Calculated properties

1. GaAl4P5 (I-4), +1% biaxial strain in the (110) plane, other dimensions held: r2SCAN+D3(BJ) direction-averaged optical dielectric constant 7.740, zero-frequency electronic refractive index (directional average) 2.782
2. Rb2SnW3O12 (C2, monoclinic): HSE06 theoretical bandgap 4.43 eV
3. palmierite-type Ba3V2O8: HSE06 theoretical bandgap 5.49 eV [measured: band gap = 3.57 eV (powder, UV-vis diffuse reflectance)]
4. La5Te5S2 (C2/m, monoclinic), neutral S vacancy: r2SCAN+rVV10 net magnetic moment of the vacancy supercell relative to the pristine supercell 0.00 Bohr magnetons
5. NaAgCuAuS2 (I-4m2, tetragonal): r²SCAN E_form -0.42 eV/atom
6. CuAu-ordered CuInS2 (P-4m2, tetragonal): r²SCAN E_form -0.66 eV/atom [measured: CuInS2 (I-42d): formation enthalpy = -0.574 eV per atom (from 902 to 1,110 K, by Knudsen-cell mass spectrometry)]
7. IrNb3S8 (C2/c): r2SCAN+rVV10 G-modulus 29.6 GPa, E 73.1 GPa, Poisson ratio (ν) 0.23, ρ 5.22 g/cm³, modulus of hydrostatic compression 36.0 GPa, elastic anisotropy index Aᵁ 4.0
8. Ba2SrRhSe6 (Fm-3m, cubic): r²SCAN ρ 5.221 g/cm³, mean nearest-neighbour distance 2.746 Å, unit cell dimension a 10.61 Å, average distance from the Rh site to its 6 nearest neighbors 2.441 Å
9. La6MgIn5 (Cmmm, orthorhombic): r²SCAN mean net atomic charge of La from Bader analysis 1.15 e, mean net atomic charge of Mg from Bader analysis -0.05 e, mean net atomic charge of In from Bader analysis -1.36 e
10. Hf3TiPt2N (Immm): r²SCAN avg. Im ε_inter for λ from 800 to 2500 nm 31
11. Mg2HgS3 (Fdd2, orthorhombic): r²SCAN hole effective mass along the a axis 0.84 m₀, hole mass parallel to the c-axis 1.6 m₀, hole effective mass along [010] 8.3 m₀
12. 2L-GaGeSe: r2SCAN+rVV10 normal stiffness 41.9 GPa/nm, interlayer shear force constant per unit area 12.3 GPa/nm, interlayer distance between facing atomic planes 3.26 Å
13. Na4TlRh3O8 (R-3m, rhombohedral): HSE06 theoretical band-gap energy (incl. SOC) 2.94 eV
14. Fr2RuF6 (P-3m1): r²SCAN in-plane (ab) hole effective mass 33 m₀
15. Mg3MoO6 (R-3, rhombohedral): r²SCAN one-dimensional rms displacement of Mg atoms at 0 K 0.052 Å, one-dimensional rms displacement of Mo atoms at 0 K 0.033 Å, one-dimensional rms displacement of O atoms at 0 K 0.056 Å
16. Nb3Au2 (I4/mmm, tetragonal): r²SCAN dω/dP of the highest-frequency phonon 2.0 cm-1/GPa, Grüneisen parameter γi of the highest-wavenumber mode 1.49, minimum Grüneisen coefficient of vibrational modes with wavenumbers of at least 50 cm-1 1.49, bulk modulus of elasticity 186 GPa
17. CrSeS (P63mc, hexagonal): r2SCAN+rVV10 phonon cutoff frequency 414 cm^-1, first moment of the normalized phonon density of states 232 cm^-1, θD (from mean phonon frequency) 444 K, widest phononic band gap 58 cm^-1, energy of zero-point lattice vibrations 43.1 meV atom⁻¹, specific heat at constant volume at 298 K 0.408 J g⁻¹ K⁻¹
18. epitaxial SrZrO3 on Ge(001), with 6 added O atoms: r2SCAN+rVV10 (remark: it rests on a soft mode; an idealized interface; not checked against measurements) inverse interfacial capacitance density including ionic relaxation 6.0 m²/F, interface contribution to EOT (relaxed ions) 2.1 Å
19. CdZn3Se4 (P-43m, cubic), holes in the valence band: r2SCAN + SOC largest ratio of power factor to scattering time at room temperature 7.1 ×10¹⁰ W/(m K² s), largest ratio of power factor to scattering time at 600 K 27 ×10¹⁰ W/(m K² s), largest ratio of power factor to scattering time at 900 K 56 ×10¹⁰ W/(m K² s)
20. K2ZrF6 (P-31m, trigonal): r²SCAN average electron effective mass 2.36 m₀
21. ZrS3 (P21/m), +2% uniaxial strain along [100]: rVV10 V/N 21.7 Å^3/atom
22. skippenite (Bi2Se2Te), at 3 GPa: PET-MAD-S 1.6+D3(BJ) (machine-learned potential) V/N 28.6 Å^3/atom [measured: Bi2Se2Te (R-3m) at ambient pressure: volume = 29.43 Å³/atom (diffraction)]
23. β-GaS (P63/mmc): r2SCAN+rVV10 convex hull distance ΔE_hull 0.0 meV atom⁻¹, atomisation energy per atom 3.83 eV/atom, ρ 3.93 g/cm³ [measured: density = 3.86 g/cm³ (298 K)]
24. Hf2ON2 (I4/mmm, tetragonal): HSE06 theoretical minimum direct band gap 3.37 eV, theoretical band-gap energy (incl. SOC) 3.04 eV, theoretical minimum direct band gap with spin-orbit coupling 3.27 eV